We ran r2SCAN meta-GGA on Ag₅BaCa₄ [P4/mmm] and found that its bare Drude plasma energy is 4.79 eV, its lowest unscreened intraband plasma energy over electric-field directions is 4.26 eV, its first (lowest) plasmon energy is 7.13 eV, its −ε_1/ε_2 at 633 nm is 0.50, its solar absorptance α_s (opaque) is 33 % and its luminous transmittance of a 10 nm thick film is 44 %.

We ran r2SCAN+rVV10 on amorphous Ge₃₂As₁₃Se₅₅ (remark: a learned potential made the glass) and found that its density d is 4.47 g/cc.

When LiO [P42/mnm] (at 3 GPa) is calculated with GGA-PBEsol, the calculated minimum direct band gap is 3.597 eV. Measurements on LiO (P63/mmc) at ambient pressure find an optical gap of 3.0 eV (powder, 295 K, UV/Vis diffuse reflectance).

When As₃Ga₄P [P4̄m2] is calculated with DFT-LDA, the volume per atom is 21.3 Å³/atom.

When CsCl-type AuSc is calculated with r2SCAN meta-GGA, the E_form is -0.86 eV per atom. As measured, it has a formation enthalpy of -152 kJ/mol.

When CGaRuY₂ [P4/mmm] is calculated with r2SCAN meta-GGA, the Y 4d contribution to N(E_F) in states per eV per Y atom is 0.51, the Ru 4d contribution to N(E_F) in states per eV per Ru atom is 0.77, the Ga 4s contribution to N(E_F) in states per eV per Ga atom is 0.058, the Ga 4p contribution to N(E_F) in states per eV per Ga atom is 0.51 and the C 2p contribution to N(E_F) in states per eV per C atom is 0.20.

When Nb3AuZn [P213] is calculated with r2SCAN meta-GGA, the reflectance at 450 nm is 59 %, the reflectance at 550 nm is 61 %, the reflectance at 633 nm is 63 % and the reflectance at 650 nm is 64 %.

When Cs₂Cu₂K₄O₅ [C2/m] is calculated with r2SCAN meta-GGA, the E_form is -1.18 eV per atom.

When Al₃Au₄Cu₂ [C2/c] is calculated with r2SCAN meta-GGA, the plasma frequency is 5.82 eV, the √⟨v_F²⟩ is 8.85 ×10⁵ m/s, the bulk resistivity × electron mean free path is 13.4 ×10⁻¹⁶ Ω m², the minimum plasma frequency is 5.18 eV, the largest intraband plasma frequency is 6.67 eV and the ρλ product along the best axis is 10.4 ×10⁻¹⁶ Ω m².

When delta-NTi is calculated with the RPA on formation and cohesion (on r2SCAN's orbitals) (remark: from hcp Ti), the formation energy E_f at the RPA level is -1.76 eV per atom. When it is measured, the formation enthalpy is -337.9 kJ/mol (B1, 298.15 K).

When Co₂GeNSr [Cmcm] is calculated with PET-OMat-S (machine-learned potential), the volume per atom is 14.7 Å³/atom.

When Pd₄Zn [R3̄m] is calculated with r2SCAN meta-GGA, the average atomic basin volume of palladium from Bader analysis is 15.5 Å3 and the average atomic basin volume of zinc from Bader analysis is 11.2 Å3.

We ran r2SCAN meta-GGA on a dilute As impurity in BaGe₂Ru₂ [Fddd] (remark: it replaces Ge; with a chemical potential of -1.17 eV for the replaced atom) and found that its E_sol relative to the pure solute element is -1.85 eV.

We ran r2SCAN meta-GGA on MgNi3Ge2 [P63/mmc] and found that its absorptive part of the interband relative permittivity at 0.5 eV is 46, its absorptive part of the interband relative permittivity at 0.75 eV is 31, its absorptive part of the interband relative permittivity at 1 eV is 25, its absorptive part of the interband relative permittivity at 1.25 eV is 26, its absorptive part of the interband relative permittivity at 1.5 eV is 19 and its absorptive part of the interband relative permittivity at 2 eV is 15.

We ran r2SCAN+rVV10 on a neutral vacant niobium site in Mn₂NbSe₆ [C2/m] (Nb-rich growth conditions) and found that its E_form is 4.05 eV.

When Zr3InN [R-3c] is calculated with r2SCAN meta-GGA, the position of the reflectivity dip is 620 nm and the reflectivity at the bottom of the spectral dip is 45 %.

When Ba₆Co₆FO₁₆ [Cm] is calculated with r2SCAN+U shifted to the HSE06 gap, the calculated absorption onset energy minus bandgap is 0.20 eV, the photon energy hν at the 10 per micron onset of direct absorption is 2.90 eV, the direct-transition absorption coefficient α(589 nm) is 0.56 per μm and the η_max of an ideal 0.5 μm thick solar cell (direct transitions only) is 14.3 %.

We ran r2SCAN meta-GGA on ScPd6Si4 [P-6m2] and found that its bare Drude plasma energy is 2.96 eV, its lowest unscreened intraband plasma energy over electric-field directions is 2.79 eV, its first (lowest) plasmon energy is 18.29 eV, its solar absorptance α_s (opaque) is 47 %, its luminous transmittance of a 10 nm thick film is 27 % and its width of the hyperbolic frequency range is 0.00 eV.

When amorphous Co74B19P7 is calculated with r2SCAN meta-GGA (remark: a learned potential made the glass), the harmonic c_V at 100 K is 0.227 kJ/(kg K), the harmonic c_V at 150 K is 0.325 kJ/(kg K), the harmonic c_V at 200 K is 0.385 kJ/(kg K), the harmonic c_V at 250 K is 0.422 kJ/(kg K), the harmonic c_V at 300 K is 0.447 kJ/(kg K) and the harmonic c_V at 400 K is 0.476 kJ/(kg K).

When LaMg₂Zn₂ [I4/mmm] (-3% equibiaxial strain in (110)) is calculated with HSE06 hybrid DFT, the volume per atom is 22.5 Å³/atom.

When AgGd₃O₆ [P1̄] is calculated with r2SCAN meta-GGA, the largest local spin moment inside an integration sphere is 6.86 μ_B.

When PdSbSr [P6̄m2] is calculated with MACE-MPA-0 (machine-learned potential), the E_form is -0.91 eV per atom.

When N₁₂NpPa₆ [R3̄] is calculated with r2SCAN meta-GGA, the rms vibrational amplitude of protactinium along a single axis at T = 298 K is 0.052 Å, the rms vibrational amplitude of neptunium along a single axis at T = 298 K is 0.048 Å and the rms vibrational amplitude of nitrogen along a single axis at T = 298 K is 0.074 Å.

When YBO2Se [Cmc21] is calculated with r2SCAN meta-GGA, the electric field gradient V_zz at Se is -2.62 ×10²¹ V/m² and the quadrupole asymmetry parameter for selenium is 0.57.

We ran HSE06 hybrid DFT on GaAl4Sb5 [I-4m2] and found that its E_form is -0.28 eV per atom.

When BH₃Li [C2/m] is calculated with the RPA on a reaction (on r2SCAN's orbitals, with some energies from r2SCAN) (remark: with the correction of another form of a product), the RPA H₂ release energy is 0.46 eV per molecule.

When conduction electrons in BeCu₂GeS₄ [I4̄2m] is calculated with HSE06 + SOC, the thermopower at 600 K for a doping level of 1e+18 cm⁻³ is -567 μV/K, the thermopower at 600 K for a doping level of 1e+19 cm⁻³ is -371 μV/K, the thermopower at 600 K for a doping level of 1e+20 cm⁻³ is -190 μV/K and the thermopower at 600 K for a doping level of 1e+21 cm⁻³ is -61 μV/K.

We ran HSE06 + SOC on conduction electrons in B₂O₆SrZr [R3̄] and found that its peak τ-scaled power factor σS²/τ at 300 K is 19 ×10¹⁰ W/(m K² s), its peak τ-scaled power factor σS²/τ at 600 K is 26 ×10¹⁰ W/(m K² s) and its peak τ-scaled power factor σS²/τ at 900 K is 25 ×10¹⁰ W/(m K² s).

When PbTcO4I [C2/m] is calculated with HSE06 hybrid DFT, the calculated bandgap energy is 1.88 eV.

We ran HSE06 hybrid DFT on Ca(OH)I [C2/m] and found that its calculated direct gap E_g^dir is 5.09 eV, its calculated band gap including spin-orbit coupling is 4.82 eV and its calculated lowest direct energy gap with spin–orbit effects is 4.89 eV.

When NiAs-type AlP is calculated with r2SCAN meta-GGA (remark: without LO-TO splitting), the highest optical phonon frequency at Γ is 456 cm⁻¹.

We ran r2SCAN+rVV10 on the (211) facet of Al₂SiTe [I4̄2d] and found that its surface energy per unit area is 0.89 J m-2.